optB88-vdW gives CoLuC2 (Amm2, #38) a longitudinal wave velocity v_l of 5.76 km s⁻¹, a transverse sound velocity v_t of 3.26 km s⁻¹ and a Debye temperature (Θ_D) of 474 K. In the lab, it shows a Debye temperature of 444 K (orthorhombic CeNiC2-type, calorimetric, low temperature specific heat).
r2SCAN meta-GGA gives Rb2IF7 (C2/c, #15) an electron density-of-states effective mass of 9.7 m₀, an effective density of states in the conduction band at 300 K of 7.5e+20 cm⁻³, an energy offset of the second conduction band from the first of 0.11 eV, an effective hole mass of 21 m₀, a valence-band density-of-states effective mass of 25 m₀ and a valence band effective density of states N_v at 300 K of 3.1e+21 cm⁻³.
r2SCAN meta-GGA predicts that the D03 AlCu3(110) surface (AlCu3-terminated, with AlCu3 beneath) has a half the trace of the surface stress tensor (tensile positive) of 2.2 N/m.
r2SCAN+rVV10 gives Ge2S3 (R-3, #148) (+2% uniaxial strain along [0001]) a lowest zone-center optical phonon frequency (negative if imaginary) of 88.24 cm^-1.